DFT results

According to DFT-r2SCAN, In₄Ti₅Zn (P4/mmm) has a saturation magnetization of 0.085 T and a spin polarisation at the Fermi level of 16 %.

According to DD-RSH-CAM, Sn on Zn's site in Zn2SnSe4 (I-4) (site 2c at 0 0.5 0.25) (remark: further charges may be stable) has a (+/2+) charge transition level above the VBM of 1.46 eV, a (+/2+) charge transition level below the CBM of 0.68 eV, a (0/+) charge transition level above the VBM of 1.54 eV and a (0/+) charge transition level below the CBM of 0.60 eV.

At the DFT-r2SCAN level, AlO₆SbSn (P-31c) shows a hull distance of 42 meV atom⁻¹, an E_coh of 5.06 eV/atom, a ρ of 6.30 g/cm^3 and a ΔEf with SOC of -2.117 eV/atom.

At the DFT-PBEsol level, hexagonal diamond tin shows a mean atomic volume of 35 Å³/atom. In experiments on Sn (I41/amd), the volume is 27.06 Å³/atom (298 K, diffraction).